| formula | symmetry | functional | result |
|---|---|---|---|
| Cs2PaTaO6 | Fm-3m, #225 | r2SCAN | density ρ 8.27 g cm⁻³; formation energy ΔEcp relative to the most competing phases 89 meV/atom; E_coh per atom 6.26 eV/atom |
| K3YSi2O7 | P63/mmc, #194 | an estimate of Ce³⁺'s light (PBEsol ΔSCF and a learned potential's force constants) | Ce(III) luminescence Stokes shift (est.) 0.22 eV; estimated PL linewidth of each Ce(III) doublet component at T = 300 K 213 meV |